Simulation summary

HSE06 gives tetragonal InKTe₂ (I4/mcm) a theoretical minimum direct band gap of 1.99 eV and a theoretical E_gap with SO coupling of 1.57 eV. r2SCAN gives monoclinic NbTe₃O₉ (Cc) a magnetic moment of 0.00 μB/atom. the study of adsorption in HSE06 (starting from r2SCAN's structures) gives a (001)-oriented tetragonal ZrMgLi surface (P4/nmm) a HSE06 adsorption energy of H of -0.59 eV, a HSE06 adsorption energy of S of -3.14 eV and a HSE06 adsorption energy of H relative to that of S of 2.55 eV. r2SCAN gives monoclinic SrRuP₂O₈ (C2/m) a theoretical dE_g^dir/d ln V of -0.31 eV, a d ln μ/d ln V of the magnetic moment μ of 0.03 and an incompressibility K of 68.6 GPa. r2SCAN predicts that monoclinic BiCd₄O₁₀B₃ (Cm) (remark: signs depend on the cell's orientation) has a second harmonic generation (SHG) coefficient d12 of 2.72 pm/V, a second harmonic generation (SHG) coefficient d11 of -2.66 pm/V, a second harmonic generation (SHG) coefficient d31 of -2.42 pm/V, a second harmonic generation (SHG) coefficient d32 of 2.13 pm/V, a second harmonic generation (SHG) coefficient d33 of -0.17 pm/V and a second harmonic generation (SHG) coefficient d13 of -0.13 pm/V. r2SCAN gives tetragonal ZnIr₅W₄ (P4/mmm) (remark: metallic, and in good metals electrons carry most of the heat) a bulk/shear modulus ratio of 1.80, a compressional wave velocity of 5.28 km s⁻¹, a vt of 2.98 km s⁻¹, an average speed of sound of 3.32 km s⁻¹, a Debye temperature of 404 K and a minimum lattice thermal conductivity κ_min of 1.0 W/(m·K). r2SCAN gives hexagonal Bi₃In₃Zr₁₀ (P6̄2m) a modulus of elasticity in shear of 45.5 GPa, an E-modulus of 119 GPa, a lateral contraction ratio ν of 0.31, a mass per unit volume of 8.38 g/cm3, an incompressibility K of 104 GPa and an AU of 0.51. r2SCAN gives orthorhombic Ir₅MnSc₆ (Cmmm) a Mn atomic magnetic moment μ(Mn) of 4.03 μ_B. HSE06 gives cubic Sr₄NaB₃N₆ (Im3̄m) a theoretical band-gap energy of 3.11 eV. r2SCAN+rVV10 with HSE06 band edges gives a film of CoSi₂ (110) (Fm3̄m) on SrO (100) (Fm3̄m), lattice match 2 (remark: this method failed a lab check: a barrier's change between two metals on one substrate) an n-SBH of 2.54 eV and a p-SBH of 2.23 eV. r2SCAN gives the SrVO₃/AlN (101̄0) metal-semiconductor junction an interfacial energy σ of 0.07 J/m². r2SCAN predicts that orthorhombic MnLa₃C₃ (Cmcm) has a largest local spin moment inside an integration sphere of 0.71 μ_B. r2SCAN + spin-orbit coupling gives holes in PdPS (Pbcn) (remark: The undoped crystal's own electrons and holes change the coefficient by 10 μV/K or more up to 10¹⁹ per cm³ at 900 K, and the second set's often at heavier doping and lower temperature too. Those values, of which some even have their sign reversed, hang on the gap, and on giving electrons and holes the same relaxation time. r2SCAN usually makes a gap too narrow. HSE06 gives these bands a gap of 1.80 eV) a thermopower at 300 K for a doping level of 1e+18 cm⁻³ of 720 uV/K, a thermopower at 300 K for a doping level of 1e+19 cm⁻³ of 522 uV/K, a thermopower at 300 K for a doping level of 1e+20 cm⁻³ of 324 uV/K and a thermopower at 300 K for a doping level of 1e+21 cm⁻³ of 129 uV/K. r2SCAN+rVV10 gives Co (0001)/WO₃ (010) (remark: this method failed a lab check: a work of adhesion's change between two substrates) an interfacial cleavage energy of 1.00 J/m², an interfacial work of adhesion (bounded above by 2γ of the metal) of 1.00 J/m² and a Young's contact angle of 127 degrees. r2SCAN+rVV10 predicts that Al-Si-B-O glass (cation ratio Al:Si:B = 55:26:19) (remark: a learned potential made the glass; this method failed its lab check; its conductivities tend to be low) has an Allen–Feldman thermal conductivity κAF at T = 100 K of 0.442 W/(m·K), an Allen–Feldman thermal conductivity κAF at T = 150 K of 0.651 W/(m·K), an Allen–Feldman thermal conductivity κAF at T = 200 K of 0.807 W/(m·K), an Allen–Feldman thermal conductivity κAF at T = 250 K of 0.921 W/(m·K), an Allen–Feldman thermal conductivity κAF at T = 400 K of 1.12 W/(m·K) and an Allen–Feldman thermal conductivity κAF at T = 500 K of 1.18 W/(m·K). r2SCAN predicts that the Tl/Ga₂AsSb (110) metal-semiconductor junction has an interfacial energy σ of 0.49 J/m². r2SCAN predicts that orthorhombic ordered Ta₂W₀.₅Mo₀.₅Ru (Amm2) has a cell volume per atom of 16.2 Å3/atom. PBEsol gives orthorhombic BiNiTe (Pmn2₁) a density of states within about 0.2 eV of the Fermi energy of 0.591 states/eV per atom, a VRH shear modulus G of 36.24 GPa, a modulus of elasticity (Hill average) of 95.48 GPa, a ν_VRH of 0.317, a longitudinal wave speed cL in a polycrystal of 3.741 km s⁻¹ and an aggregate shear-wave velocity VS of 1.935 km s⁻¹. r2SCAN+U predicts that monoclinic V₂FeO₆ (C2/c) (temperature: 300) (remark: without scattering by spins) has a largest eigenvalue of κ_lat (r2SCAN+U, phonon BTE, T = 300 K) of 3.37 W/(m·K), an average κL at 300 K without isotope scattering (r2SCAN+U, phonon BTE) of 2.48 W/(m·K), a κL along a at 300 K (BTE, r2SCAN+U) of 3.36 W/(m·K), a κ_lat,b (300 K, BTE, r²SCAN+U) of 2.13 W/(m·K) and a phonon thermal conductivity in the c direction at 300 K from the BTE with r2SCAN+U force constants of 2.17 W/(m·K). r2SCAN+U gives NiTi2O2(PO4)2 (P21/c) an electron effective mass of 7.40 m_e. r2SCAN+rVV10 gives trigonal AuBi₃Se₂ (P3̄m1) a reflectivity (450 nm) of 69 %, a reflectivity (550 nm) of 71 %, a reflectivity (633 nm) of 69 % and a reflectivity (650 nm) of 68 %. r2SCAN predicts that orthorhombic Ru₂MnCr (Amm2) has a stiffness coefficient c11 of 325 GPa, a stiffness coefficient c12 of 120 GPa, a stiffness coefficient c13 of 106 GPa, a stiffness coefficient c22 of 397 GPa, a stiffness coefficient c23 of 82.2 GPa and a stiffness coefficient c33 of 311 GPa. r2SCAN+rVV10 with HSE06 band edges gives Sb₂S₃ (100) (Pnma) on ZnIn₂Se₄ (100) (I4̄) a VBM of the film relative to the substrate of 0.96 eV and a CBM of the film relative to the substrate of 0.93 eV. r2SCAN predicts that a (112)-oriented tetragonal Ga₄RhNi₃Y₂ surface (P4̄m2) (outermost layer NiGa, subsurface Y₂NiRhGa₂) has a tensile surface stress τ averaged over in-plane directions of 1.4 N/m. PBEsol predicts that orthorhombic Ag₂AcBS₄ (I222) (uniaxially strained by -3.6% along [100], zero transverse strain) has a lowest optical phonon frequency at Γ (imaginary shown as negative) of 42.00 cm-1. HSE06+D3 gives D023 Al₃Hf an E_form of -0.48 eV atom⁻¹. In the lab, it shows a formation enthalpy of -148 kJ/mol, or -0.3835 eV/atom (powder, 300 K, high-temperature direct drop calorimetry). r2SCAN+rVV10 gives a (001)-oriented tetragonal Eu₄Sb₂O surface (I4/mmm) a surface energy of 0.58 J/m². r2SCAN gives tetragonal Mn₂Nd₂BaO₇ (I4/mmm) a cell volume per atom of 13.0 Å3/atom. HSE06 + spin-orbit coupling predicts that conduction electrons in trigonal Ta₆Mg₃O₁₁ (P3̄m1) has a thermopower at 900 K for a doping level of 1e+18 cm⁻³ of -662 uV/K, a thermopower at 900 K for a doping level of 1e+19 cm⁻³ of -538 uV/K, a thermopower at 900 K for a doping level of 1e+20 cm⁻³ of -341 uV/K and a thermopower at 900 K for a doping level of 1e+21 cm⁻³ of -142 uV/K. r2SCAN predicts that tetragonal CuIrLaSi₂ (I4̄m2) has a CIELAB lightness L* of 72, a CIELAB a* (+ red, − green) of 0.00, a CIE 1976 b* coordinate of 8 and a metric chroma C*ab of 8. r2SCAN predicts that tetragonal ZnRh₄Ni₄ (I4/mmm) has a Zn-site Vzz of -2.11 ×10²¹ V/m², an EFG asymmetry parameter η at the Zn site of 0.00, an absolute value of the nuclear quadrupole coupling constant of zinc of 6.23 MHz and a Zn NQR frequency ν_NQR (highest line) of 1.87 MHz. r2SCAN predicts that cubic MnCo₂Se₄ (Fd3̄m) (600 K) has a 3rd-order/2nd-order force ratio in percent for thermal displacements with classical statistics of 24, a 100 × τ_4ph⁻¹/τ_total⁻¹ for heat-carrying modes of 8 and a Wigner coherence term as a percentage of total κL of 4.